| Compound | Symmetry | System | measured | Theory | Remark | Result |
|---|---|---|---|---|---|---|
| trigonal TiMo2Se4S2 | P3m1 | - | - | r2SCAN+rVV10 | has imaginary modes | most imaginary phonon frequency -12 cm-1 |
| rhombohedral chromium diselenide | R3m | at 300 kelvin | - | r2SCAN+rVV10 | - | lattice thermal conductivity (a) 39 W/(m K); lattice thermal conductivity (b) 39 W/(m K); lattice thermal conductivity (c) 2.4 W/(m K) |
| Ni2Ge in contact with 3C-SiC(001) | - | - | - | r²SCAN | - | interface energy 1.55 J/m² |
| inverse trirutile Cr2TeO6 | - | - | - | r2SCAN + spin-orbit coupling | - | orbital moments (spins along c, Cr) -0.027 μB; orbital moments (spins along a, Cr) -0.028 μB |
| rhombohedral MgPbF6 | R-3 | - | - | PBEsol+D3 | - | lowest optical phonon at the zone centre (negative if imaginary) 103.3 cm⁻¹ |
| 2H-moly disulfide | P6_3/mmc | C-Cl pair (C_S–Cl_S) | - | HSE06 | - | net spin moment (charge +1) 0 μB; net spin moment (charge 0) 1 μB; net spin moment (charge -1) 0 μB |
| rhombohedral LaHBrF | R-3m | - | - | r2SCAN+rVV10 | - | field gradient Vzz (La) 5.11 ×10²¹ V/m²; field gradient's asymmetry (La) 0.00; quadrupole coupling size (La) 25.4 MHz; highest NQR line (La) 5.45 MHz; field gradient Vzz (H) -0.42 ×10²¹ V/m²; field gradient's asymmetry (H) 0.00 |
| orthorhombic magnesium metagermanate | Pbca | biaxial ε_∥ = -0.75%, (001) plane | unstrained MgGeO3 (C2/c): volume 10.88 Å³/atom (293 K, diffraction) | PBEsol | - | volume 11.2 Å³ per atom |
| cristobalite-type boron orthophosphate(112) slab | - | half a layer of O termination above BP, from the bulk band edges | - | r²SCAN | - | surface ionization energy 11.34 eV |
| monoclinic SrLa3NiCoO8 | Pm | - | - | r2SCAN+U | - | nearest neighbours (Co–O) 1.86 Å; nearest neighbours (Ni–O) 1.96 Å; nearest neighbours (La–O) 2.32 Å; nearest neighbours (Sr–O) 2.48 Å |
| monoclinic YNbSe4 | C2/c | biaxial ε_∥ = +1.5%, (100) plane | - | r²SCAN | - | lattice constant a 8.148 Å; lattice constant b 14.36 Å; lattice constant c 6.536 Å; density 5.434 g/cm³; mean distance to the nearest neighbour 2.582 Å; shortest distance from Se to its first shell of neighbours 2.449 Å |
| hafnium zirconate | Pc | La-Ta pair (La_Hf–Ta_Hf), ordered alloy | - | HSE06 | - | transition level above valence band (+1/0) 0.60 eV; transition level below conduction band (+1/0) 4.98 eV; transition level above valence band (0/-1) 4.82 eV; transition level below conduction band (0/-1) 0.76 eV; transition level above valence band (-1/-2) 5.16 eV; transition level below conduction band (-1/-2) 0.42 eV |